formula, symmetry, system, functional, remark, result, measured
Eu2Ga9Rh3, "Cmcm, #63", -, r2SCAN meta-GGA, -, mean Bader basin volume (Eu) 18.2 Å³; mean Bader basin volume (Rh) 19.9 Å³; mean Bader basin volume (Ga) 15.9 Å³, -
ordered CuIn0.5Ga0.5Te2, "I-4, #82", -, r2SCAN+rVV10, -, energy of the cheapest swap of two unlike atoms 0.01 eV, -
CaGe2Mn2, "I4/mmm, #139", -, r2SCAN meta-GGA, -, "electrons per atom (filled shells, Mn 3d) 5.6; band centre from the Fermi level (filled shells, Mn 3d) -3.23 eV; electrons per atom (filled shells, Ge 4s) 1.5; band centre from the Fermi level (filled shells, Ge 4s) -9.15 eV; electrons per atom (filled shells, Ge 4p) 3.7; band centre from the Fermi level (filled shells, Ge 4p) -3.02 eV", -
Ag2Se2SnTe, "Cmc21, #36", electrons as charge carriers, HSE06 with spin–orbit coupling, -, highest power factor over relaxation time (300 K) 1.1 ×10¹⁰ W/(m K² s); highest power factor over relaxation time (600 K) 3.0 ×10¹⁰ W/(m K² s); highest power factor over relaxation time (900 K) 6.4 ×10¹⁰ W/(m K² s), -
AlO4P, "I-4, #82", T/K = 300, r2SCAN meta-GGA, -, median speed (heat carriers) 4.3 km/s, -
BiSc2Se, "P63/mmc, #194", -, r2SCAN+rVV10, -, bulk modulus 76 GPa, -
LaY6Sc2, P-62m, -, r2SCAN meta-GGA, -, density 4.39 g/cm³, -
AlMn3Ti2, "P63/mmc, #194", -, r2SCAN meta-GGA, -, log moment slope with log volume 2.15; hydrostatic bulk modulus 75.8 GPa, -
BiGaLaSb, "C2221, #20", -, r2SCAN+rVV10, -, bulk modulus 61 GPa, -
In2Si, "I4/mcm, #140", -, DFT (PBEsol), -, theoretical band gap 0.00 eV, -
LaIr2B2N, I4/mmm, -0.8% uniaxial strain along [001], DFT (PBEsol), -, "density of states within about 0.2 eV of the Fermi level 0.180 states/eV per atom; energy relative to the unstrained cell 0.626 meV/atom; uniaxial stress, positive in tension -1.938 GPa", -
YMn3B2, P6/mmm, -, r2SCAN meta-GGA, -, theoretical band gap 0.00 eV, -
AuCo4Ni, "P4/mmm, #123", -, HSE06 hybrid DFT, -, net moment 1.46 μB/atom, -
Bi2Fe2O5, "I4/mmm, #139", -, r2SCAN+U+rVV10, -, largest atomic moment 3.27 μB; magnetisation 0.00 T; lead of parallel spins over the best other order -36 meV per magnetic atom, -
CoCuP, "P4/nmm, #129", -, r2SCAN with spin–orbit coupling, -, spin magnetisation 0.14 T, -
MgNa2O6Rh2, "C2/m, #12", -, r2SCAN meta-GGA, -, net moment 0.00 μB/atom, -
C3Ta2Zr, "Immm, #71", -, r2SCAN meta-GGA, 100% if the elements aren't told apart, share of the equilibrium shape on its main form of face 66 %, -
CaO7P2Pt, "Imma, #74", -, r2SCAN meta-GGA, without LO-TO splitting, top optical phonon 1249 cm-1, -
Cu2Na2S3, "C2/m, #12", -, r2SCAN meta-GGA, -, interband ε2 (3 eV) 1.6; interband ε2 (5 eV) 3.8, -
Ta5Al2Sn, Fmmm, -, r2SCAN meta-GGA, -, reflectance (450 nm) 50 %; reflectance (550 nm) 51 %; reflectance (633 nm) 53 %; reflectance (650 nm) 53 %, -
Pd3S5Se, "P3m1, #156", -, r2SCAN+D3(BJ), -, lowest optical phonon at the zone centre (negative if imaginary) 38.86 cm⁻¹, -
CdMoO6Te, "P-421m, #113", hydrogen interstitial defect, r2SCAN+rVV10 with HSE06 band edges, -, unpaired electrons (charge +1) 0.00; unpaired electrons (charge 0) 1; unpaired electrons (charge -1) 0.00, -
H6LaRh, "R-3m, #166", -, SG4, -, lowest optical phonon at the zone centre (negative if imaginary) 86.73 cm⁻¹; mean electronic relative permittivity 8.455; long-wavelength refractive index (mean over directions) 2.908; birefringence (extraordinary less ordinary index) -0.020, -
AuF3, "P6122, #178", -, r2SCAN+rVV10 shifted to the HSE06 gap, -, refractive index at 589 nm (across c) 1.83; refractive index at 589 nm (along c) 2.09, -
Al4Ga3PtSr2, "P-4m2, #115", -, r2SCAN meta-GGA, -, reflectance (450 nm) 57 %; reflectance (550 nm) 56 %; reflectance (633 nm) 53 %; reflectance (650 nm) 52 %, -
O3-FeLiO2, -, -, r2SCAN+U, -, bulk modulus 131 GPa, "FeLiO2 (disordered rock salt, Fm-3m): bulk modulus 152.8 GPa (300 K, synchrotron powder XRD)"
B1 MgO, -, gallium-hydrogen pair (Ga_Mg–H_i), r2SCAN meta-GGA, -, metastable transition level above valence band (+2/+1) 3.67 eV; metastable transition level above valence band (+1/0) 2.89 eV; metastable transition level above valence band (0/-1) 5.67 eV; metastable transition level above valence band (-1/-2) 5.25 eV, -
B4Ba2O11Sc2, "C2/c, #15", "vacancy on the barium sublattice, growth conditions giving the lowest defect formation energy", r2SCAN with HSE06 band edges, further charges may be stable, formation energy with Fermi level at valence band top (charge -1) 4.76 eV; formation energy with Fermi level at valence band top (charge -2) 6.37 eV, -
Na2ZnGe, Cmcm, -, HSE06 hybrid DFT, -, theoretical band gap 0.00 eV, -
Cl6Na2Re, "R-3, #148", -, r2SCAN+rVV10, -, electron density of states mass 7.0 m_e; effective density of conduction states at 300 K 4.7e+20 per cm³; distance to the next conduction band of its spin 0.02 eV; hole mass 3.2 m_e; hole density of states mass 3.5 m_e; effective density of valence states at 300 K 1.6e+20 per cm³, -
ordered Zr0.5Ti0.5NbN2, "P3m1, #156", -, DFT (PBEsol), -, lowest optical phonon at the zone centre (negative if imaginary) 108.5 cm⁻¹, -
AlNbO4, "I-4m2, #119", -, SCAN, -, volume 11.3 Å³/atom, -